Laboratory data

- ScCuO2 (R-3m, hexagonal axes, 12 atoms per cell, diffraction): volume of the unit cell (lab-measured) 153.1 Å³, or 12.76 Å³ per atom
- CuI (zincblende, F-43m, Z = 4, X-ray diffraction): volume of the unit cell (lab-measured) 224.8 Å³, or 28.09 Å³ per atom
- CsSnBr3 (cubic perovskite, Pm-3m, Z = 1, synchrotron powder XRD): volume of the unit cell (lab-measured) 194.7 Å³, or 38.93 Å³ per atom
- Cu2MnSnSe4 (stannite, I-42m, Z = 2, 300 K): volume of the unit cell (lab-measured) 376.9 Å³, or 23.56 Å³ per atom
- NaBrO3 (P213, 20 atoms per cell, gamma-irradiated to 19.94 Mrad, X-ray symmetric focusing camera): volume of the unit cell (lab-measured) 302.2 Å³, or 15.11 Å³ per atom
- BiPd (P63/mmc, Z = 2, diffraction): volume of the unit cell (lab-measured) 88.17 Å³, or 22.04 Å³ per atom
- Rb2VCuS4 (Fddd, 64 atoms per cell, 293 K, diffraction): volume of the unit cell (lab-measured) 1699 Å³, or 26.55 Å³ per atom
- ZnGa2O4 (spinel, Fd-3m, Z = 8): volume of the unit cell (lab-measured) 576.6 Å³, or 10.30 Å³ per atom
- U4Ga20Ni11 (C2/m, 70 atoms per cell, diffraction): volume of the unit cell (lab-measured) 1077 Å³, or 15.38 Å³ per atom
- NaH2N (Fddd, Z = 16): volume of the unit cell (lab-measured) 754.3 Å³, or 11.79 Å³ per atom
- CsSnI3 (Pnma, Z = 4, 300 K, diffraction): volume of the unit cell (lab-measured) 871.8 Å³, or 43.59 Å³ per atom
- Ag4TeSO4 (P213, Z = 4, powder X-ray diffraction): volume of the unit cell (lab-measured) 641.9 Å³, or 16.05 Å³ per atom
- C10H7O5W (P-1, Z = 2, 293 K, diffraction): volume of the unit cell (lab-measured) 505.8 Å³, or 11.00 Å³ per atom
- Y3ReB7 (Cmcm, 44 atoms per cell, diffraction): volume of the unit cell (lab-measured) 521.6 Å³, or 11.86 Å³ per atom
- Cs3SiF7 (K3SiF7 type, P4/mbm, 22 atoms per cell): volume of the unit cell (lab-measured) 425.7 Å³, or 19.35 Å³ per atom
- Yb6Al43W4 (P63/mcm, Z = 2, 293 K, diffraction): volume of the unit cell (lab-measured) 1856 Å³, or 17.51 Å³ per atom
- C4H8O3N2 (P21, Z = 2, 90 K, diffraction): volume of the unit cell (lab-measured) 273.1 Å³, or 8.03 Å³ per atom
- CdPH5C4N2O4 (P21/c, Z = 4, 293 K, diffraction): volume of the unit cell (lab-measured) 749.1 Å³, or 11.02 Å³ per atom
- P2CS2O2F2 (P2/c, 36 atoms per cell, 178 K, diffraction): volume of the unit cell (lab-measured) 663.2 Å³, or 18.42 Å³ per atom
- C7H7Cl2NO2S (P-1, Z = 2, 299 K, diffraction): volume of the unit cell (lab-measured) 474.4 Å³, or 11.86 Å³ per atom
- Al2O3 (R-3c, hexagonal axes, 30 atoms per cell, diffraction): volume of the unit cell (lab-measured) 255.1 Å³, or 8.50 Å³ per atom
- LaRu2Si2 (I4/mmm, Z = 2, diffraction): volume of the unit cell (lab-measured) 177.2 Å³, or 17.72 Å³ per atom
- CaP2Ir2 (P3221, Z = 3, diffraction): volume of the unit cell (lab-measured) 266 Å³, or 17.74 Å³ per atom
- Mg3Pr (BiF3 type, Fm-3m, Z = 4): volume of the unit cell (lab-measured) 410.2 Å³, or 25.64 Å³ per atom
- ZnH2O2 (P212121, 20 atoms per cell, 120 K, diffraction): volume of the unit cell (lab-measured) 213.2 Å³, or 10.66 Å³ per atom
- Sr (β, hcp, P63/mmc, 2 atoms per cell, high-temperature phase, 215-605 C): volume of the unit cell (lab-measured) 113.4 Å³, or 56.71 Å³ per atom
- K6Tl2Sb3 (C2/c, Z = 8, diffraction): volume of the unit cell (lab-measured) 3246 Å³, or 36.89 Å³ per atom
- PrFe4As12 (Im-3, 34 atoms per cell, X-ray diffraction): volume of the unit cell (lab-measured) 574.4 Å³, or 16.89 Å³ per atom
- NbSi2 (hexagonal, P6222, Z = 3): volume of the unit cell (lab-measured) 131.7 Å³, or 14.63 Å³ per atom
- Tl2TeMo2P2O14 (Pbcn, Z = 4, diffraction): volume of the unit cell (lab-measured) 1259 Å³, or 14.99 Å³ per atom
- CuMoH8C2N2O4 (P21/c, Z = 4, 303 K, diffraction): volume of the unit cell (lab-measured) 686.5 Å³, or 9.54 Å³ per atom
- Hg (hR1, R-3m, 3 atoms per cell, hexagonal axes): volume of the unit cell (lab-measured) 70.28 Å³, or 23.43 Å³ per atom